DFT results

| compound | symmetry | system | functional | remark | result | experiment |
|---|---|---|---|---|---|---|
| tetragonal HfZrC2 | P4/mmm | superlattice with 1/1 periodicity | DFT-PBE | - | DOS near EF (about ±0.4 eV) 0.153 states/eV per atom | - |
| orthorhombic TiBH | Cmcm | - | DFT (r2SCAN) | - | V/N 8 Å^3/atom | - |
| orthorhombic HfZr5Ir3 | Fmmm | compare: mixture | DFT-PBEsol | - | PBEsol band gap 0.00 eV | - |
| orthorhombic Zr3Si2B4 | Cmmm | - | DFT-PBE | - | net spin moment 0.0 μ_B/atom | - |
| AlB2-type YB2 | P6/mmm | P = 12 GPa | DFT (r2SCAN) | - | ab-plane electron-phonon resistivity at 300 K 11.80 μΩ cm; ρph(300 K) along c 14.04 μΩ cm; electron-phonon coupling parameter 0.396; electron mean free path λ (300 K) 11.10 nm | YB2 (P6/mmm) at ambient pressure: resistivity = 39 μΩ cm (single crystal, in the basal plane, 293 K), resistivity = 39 μΩ cm (298 K) |
| monoclinic Na3LuCl6 | P21/c | - | hybrid DFT (HSE06) | - | computed electronic band gap 6.8 eV | - |
| rhombohedral CaCN2 | R-3m | (0001)-plane biaxial strain: -0.8% | DFT-PBE | - | conduction-band effective mass 0.62 m_e | - |
| rhombohedral LiAlS2 | R32 | - | DFT (r2SCAN) | - | net spin moment 0.0 μ_B/atom | - |
| cubic diamond (C) | - | (110) face, slab thickness 6.3 Å, H-passivated | DFT (LDA) | - | surface ionization potential (IP) 3.6 eV | - |
| monoclinic AgH4BO4 | C2 | - | r²SCAN+rVV10 | - | formation energy -1.3 eV per atom | - |
| tetragonal AlBAs2 | P-4m2 | P = 2 GPa | DFT-PBEsol | - | lowest optical phonon frequency at Γ (imaginary shown as negative) 112.7 1/cm; average lattice thermal conductivity at 300 K 81.46 W m-1 K-1; κL (⊥ c, 300 K) 89.47 W m-1 K-1; c-axis lattice thermal conductivity at 300 K 65.45 W m-1 K-1; direction-averaged lattice contribution to the thermal conductivity at 300 K with every element isotopically pure 82.60 W m-1 K-1 | - |
| tetragonal NaLi2AlAs2 | I-42d | - | r²SCAN+rVV10 | - | computed electronic band gap 1.8 eV | - |
| Ni3Sb2Se2 | P-3m1 | (0001) surface, no spin | DFT (r2SCAN) | - | vacuum work function 5.3 eV | - |
| CuAl2-type AgIn2 | - | - | DFT (r2SCAN) | - | calculated density 8.33 g/cm3; decomposition energy (negative if stable) 19 meV per atom; crystal binding energy relative to isolated atoms 2.60 eV per atom; total DOS at the Fermi energy 0.38 per eV per atom | - |
| orthorhombic BaTiO3 | Pnma | - | DFT (r2SCAN) | - | V/N 13 Å^3/atom | BaTiO3 (R3m): volume = 12.83 Å³/atom (diffraction) |
| orthorhombic ZrRhSi | Pnma | - | DFT (r2SCAN) | - | width of the spectral range with hyperbolic behavior 0.00 eV; metric chroma (C*) 4; lightness index L* 76; a* value 2; CIE 1976 colour parameter b* 3; lowest of the three principal plasma energies 2.51 eV | - |
| wurtzite GaN | P63mc | -0.75% biaxial strain in the (0001) plane | PET-OMAD-S (machine-learned potential) | - | average lattice thermal conductivity at 300 K 220.7 W m-1 K-1; κL (⊥ c, 300 K) 222.8 W m-1 K-1; c-axis lattice thermal conductivity at 300 K 216.5 W m-1 K-1; direction-averaged lattice contribution to the thermal conductivity at 300 K with every element isotopically pure 290.5 W m-1 K-1 | GaN (P63mc): thermal conductivity = 2 W/(cm K) (single crystal, 1e+18 carriers per cm³, in the basal plane, 298 K, n-type, laser flash), thermal conductivity = 2 W/(cm K), or 200 W/(m K) (single crystal, 1e+18 carriers per cm³, along c, 298 K, n-type, laser flash); unstrained GaN (hexagonal, P63mc): thermal conductivity = 210 W/(m K) |
| orthorhombic Ba2YAlSe5 | Cmc21 | - | r²SCAN+rVV10 | - | computed electronic band gap 2.0 eV | - |
| tetragonal LiAlO2 | I41/amd | - | DFT-PBEsol | - | lowest optical phonon frequency at Γ (imaginary shown as negative) 184.5 1/cm; average lattice thermal conductivity at 300 K 22.10 W m-1 K-1; κL (⊥ c, 300 K) 23.78 W m-1 K-1; c-axis lattice thermal conductivity at 300 K 18.76 W m-1 K-1; direction-averaged lattice contribution to the thermal conductivity at 300 K with every element isotopically pure 22.24 W m-1 K-1 | LiAlO2 (P41212): thermal conductivity = 13.5 W/(m K) (300 K, experimental value quoted from Ortiz et al.) |
| orthorhombic LuBiO3 | Pnma | - | hybrid DFT (HSE06) | - | computed electronic band gap 4.0 eV | - |
| hexagonal ZrVN2 | P-6m2 | - | PBE+SOC | - | DOS near EF (about ±0.2 eV) 0.492 states/eV per atom | - |
| rhombohedral YZn2SbO6 | R3 | - | hybrid DFT (HSE06) | - | net spin moment 0.0 μ_B/atom | - |
| trigonal Ta2Ni9Zn | P-3m1 | - | DFT (r2SCAN) | - | calculated density 11.34 g/cm3; decomposition energy (negative if stable) 18 meV per atom; crystal binding energy relative to isolated atoms 5.21 eV per atom; total DOS at the Fermi energy 0.12 per eV per atom | - |
| CaSnPb2 | P4/mmm | - | AM05 | doubtful | average Fermi velocity 5.741 10⁵ m/s | - |
| orthorhombic Cs2LiMnO4 | Cmc21 | - | DFT (r2SCAN) | - | formation energy -2.0 eV per atom | - |
| Pd3ZnIn2 | P4/mmm | - | DFT (r2SCAN) | - | calculated density 10.45 g/cm3; decomposition energy (negative if stable) 25 meV per atom; crystal binding energy relative to isolated atoms 3.65 eV per atom; total DOS at the Fermi energy 0.33 per eV per atom | - |
| tetragonal Hf2ZrC3 | I4/mmm | - | PET-OMAD-S (machine-learned potential) | - | V/N 12 Å^3/atom | - |
| α-GeTe | - | (0001)-plane biaxial strain: +2.4% | DFT-PBEsol | - | strain energy 9.032 meV per atom; average of the two in-plane principal stresses (tension taken as positive) 2.224 GPa | - |
| trigonal AuAg2Sn | P-3m1 | - | DFT-PBEsol | - | elastic stiffness c13 86.42 GPa; elastic stiffness c33 149.4 GPa; elastic stiffness c44 29.34 GPa; Drude ħω_p (rms average over x, y and z) 8.430 eV; ħω_p,ab 8.756 eV; intraband plasma frequency ωp (E ∥ c) 7.737 eV | - |
| cubic ScAuSi | F-43m | - | PET-OMAD-S (machine-learned potential) | - | V/N 19 Å^3/atom | ScAuSi (P-6m2): volume = 17.42 Å³/atom (diffraction) |
| monoclinic WSTe | Cm | two-dimensional crystal, 2-layer slab | PBE+D3(BJ) | - | cleaving energy 0.5 J/m² | - |
| rhombohedral AsTe | R-3m | - | r²SCAN+rVV10 | - | formation energy 0.1 eV per atom | - |